Calculated properties

With r²SCAN+rVV10, we obtain for Ta2PdSe6 (C2/m) (remark: metallic, and in good metals electrons carry most of the heat) a bulk over shear modulus of 2.00, a longitudinal sound speed of 2.99 km/s, a transverse sound speed of 1.64 km/s, a mean sound speed of 1.83 km/s, a Debye temperature of 193 K and a minimum lattice thermal conductivity of 0.44 W/(m K). Calculations on Al3FeSc3Si2 (P-62m, no. 189) with r2SCAN yield a shear modulus of 86.9 GPa, a Young's modulus of 205 GPa, a Poisson ratio of 0.18, a density of 3.64 g/cm³, a hydrostatic bulk modulus of 108 GPa and a universal anisotropy index of 0.19. Calculations on Li2Ni3O14P4 (P2_1/c, no. 14) with r²SCAN+U yield an elastic constant (C11) of 156 GPa, an elastic constant (C12) of 57.6 GPa, an elastic constant (C13) of 47.3 GPa, an elastic constant (C22) of 165 GPa, an elastic constant (C23) of 61.0 GPa and an elastic constant (C33) of 168 GPa. With PBEsol, we obtain for Te2TlY (R3m, no. 160) (same cell size and shape as TlBiTe2) a lowest optical phonon at the zone centre (negative if imaginary) of 45.10 cm⁻¹. With r²SCAN+rVV10, we obtain for Ta3N5(110) (Cmcm) deposited on Cr2O3(01-12) (R-3c) a work of separation of 1.86 J/m², a shortest distance across of 1.95 Å and an interface dipole of 0.36 eV. With r2SCAN, we obtain for CV2Zn (P6_3/mmc, no. 194) a mean Bader charge (V) of 1.19 e, a mean Bader charge (Zn) of -0.55 e and a mean Bader charge (C) of -1.82 e. Calculations on ordered InP0.2As0.8 (I-4m2, no. 119) (biaxially strained by -1.2% in the (001) plane) with SevenNet-l3i5+D3(BJ) (machine-learned potential) yield a lowest optical phonon at the zone centre (negative if imaginary) of 39.09 cm⁻¹. With r²SCAN+rVV10, we obtain for C5H11F4N2P (P-1, no. 2) an energy above hull of 162 meV/atom, a cohesive energy of 4.21 eV/atom and a density of 1.82 g/cm³. With r2SCAN, we obtain for Fe3Ga4Zr2 (Fmmm, no. 69) a bulk modulus of 132 GPa. With r2SCAN, we obtain for AsAuMg (P6_3/mmc, no. 194) a volume of 19.8 Å³/atom. Calculations on holes in SrCu2F8 (I422) with r²SCAN with spin–orbit coupling (remark: The holes are so heavy that they may hop rather than move in bands, which the calculation assumes) yield a Seebeck coefficient at 900 K (doping 1e+18 per cm³) of 871 μV/K, a Seebeck coefficient at 900 K (doping 1e+19 per cm³) of 678 μV/K, a Seebeck coefficient at 900 K (doping 1e+20 per cm³) of 480 μV/K and a Seebeck coefficient at 900 K (doping 1e+21 per cm³) of 281 μV/K. With r²SCAN+rVV10 shifted to the HSE06 gap, we obtain for C32H32N2O4Zn (C2, no. 5) a refractive index at 589 nm (nearly perpendicular to the bc plane) of 1.77, a refractive index at 589 nm (along b) of 1.81 and a refractive index at 589 nm (at 7° from c) of 2.09. With HSE06 with spin–orbit coupling, we obtain for CB electrons in Be2CaP2 (P-3m1, no. 164) a Seebeck coefficient at 600 K (doping 1e+18 per cm³) of -677 μV/K, a Seebeck coefficient at 600 K (doping 1e+19 per cm³) of -479 μV/K, a Seebeck coefficient at 600 K (doping 1e+20 per cm³) of -282 μV/K and a Seebeck coefficient at 600 K (doping 1e+21 per cm³) of -98 μV/K. With r²SCAN+rVV10, we obtain for AtCl2La (P2_1/m, no. 11) an energy above hull of 0.0 meV/atom, a density of 5.76 g/cm³ and a formation energy with spin-orbit coupling of -2.369 eV/atom. Calculations on the Mössbauer hyperfine parameters of 193Ir in Ca3Ir4Sn4 (I-43m, no. 217) with r2SCAN yield an isomer shift against Ir metal (Ir) of -0.61 mm/s. Calculations on BiLaO2S (P3m1, no. 156) with r2SCAN yield a shear modulus of 43.4 GPa, a Young's modulus of 114 GPa, a Poisson ratio of 0.32, a density of 7.12 g/cm³, a hydrostatic bulk modulus of 104 GPa and a universal anisotropy index of 0.11. With r²SCAN+rVV10 with dielectric-dependent hybrid r²SCAN band edges, we obtain for CdSnP2(101) (I-42d) with a ZnGeAs2(101) (I-42d) overlayer, fit 3 (remark: not checked against measurements) a valence offset (film less substrate) of 0.45 eV and a conduction offset (film less substrate) of 0.13 eV. With r2SCAN, we obtain for Al2NP (R3m, no. 160) (at 5 GPa) a change in volume of -3.733 %. With r2SCAN, we obtain for Ba3O6P (Cm, no. 8) an elastic constant (C44) of 27.1 GPa, an elastic constant (C55) of 28.6 GPa, an elastic constant (C66) of 7.1 GPa, an elastic constant (C15) of 1.2 GPa, an elastic constant (C25) of 0.8 GPa and an elastic constant (C35) of 2.8 GPa. With PET-OMAD-S (machine-learned potential), we obtain for As2SSc3 (P-3m1, no. 164) an elastic constant C44 of 75.11 GPa, a Poisson's ratio (Hill average) of 0.242, a longitudinal speed of sound in a polycrystal of 5.918 km/s, a transverse speed of sound in a polycrystal of 3.453 km/s and an elastic Debye temperature of 427.8 K. Calculations on CB electrons in Sc2Se4Zn (Fd-3m, no. 227) with HSE06 with spin–orbit coupling yield a highest power factor over relaxation time (300 K) of 1.9 ×10¹⁰ W/(m K² s), a highest power factor over relaxation time (600 K) of 5.3 ×10¹⁰ W/(m K² s) and a highest power factor over relaxation time (900 K) of 9.5 ×10¹⁰ W/(m K² s). Calculations on AgBPt2 (Cmcm, no. 63) with r2SCAN yield a plasma frequency of 5.53 eV, a rms Fermi velocity of 8.78 ×10⁵ m/s, a resistivity times mean free path of 14.8 ×10⁻¹⁶ Ω m², a lowest plasma frequency of 3.84 eV, a highest plasma frequency of 6.50 eV and a resistivity times mean free path along best axis of 10.6 ×10⁻¹⁶ Ω m². With r²SCAN with HSE06 band edges, we obtain for Sn substituting for Bi in Bi6MgO16S2 (C2, no. 5) (4c site (0.15, 0.51, 0.65)) an emission width at 300 K (electron capture at charge 0) of 0.67 eV. Calculations on a neutral vanadium vacancy in GdMn3O12V4 (Im-3, no. 204) (40-atom supercell) with r2SCAN yield a density of states within about 0.4 eV of the Fermi level of 0.264 states/eV per atom, a spin polarisation near the Fermi level of 99.76 %, a net spin moment of the cell of 49 μB and a largest spin moment on one atom of 6.782 μB. Calculations on HgPuS4Tl2 (P2/m, no. 10) with r²SCAN+rVV10 yield an energy above hull of 65 meV/atom, a cohesive energy of 3.55 eV/atom, a density of 8.09 g/cm³ and a formation energy with spin-orbit coupling of -0.834 eV/atom. Calculations on CaMg5Pd2 (Immm) with r2SCAN yield a quadrupole coupling size (Pd) of 28.8 MHz and a highest NQR line (Pd) of 8.43 MHz. With PBE0, we obtain for orthorhombic CuLiO4V a static dielectric constant of 14.1. In the lab, CuLiO4V (Imma) shows a static permittivity of 7.4 (single crystal, along a, 2 K, linear background of quasi-static polarisation loops). Calculations on Ga2NNb4 (Pbam, no. 55) with r2SCAN yield a formation energy of -0.59 eV/atom. With r2SCAN, we obtain for Cu6O8Sn (Fm-3m, no. 225) an elastic constant (C11) of 211 GPa, an elastic constant (C12) of 120 GPa and an elastic constant (C44) of 38.9 GPa. Calculations on Cs3Ni2Cl8 (C2) with r²SCAN+U+rVV10 yield a formation energy of -1.48 eV/atom. Calculations on AsO5V (Cc, no. 9) with r2SCAN yield a shear modulus of 37 GPa and a Young's modulus of 90 GPa. With r2SCAN, we obtain for CLa2Si (Cmcm, no. 63) a magnetic moment of 0.00 μB/atom.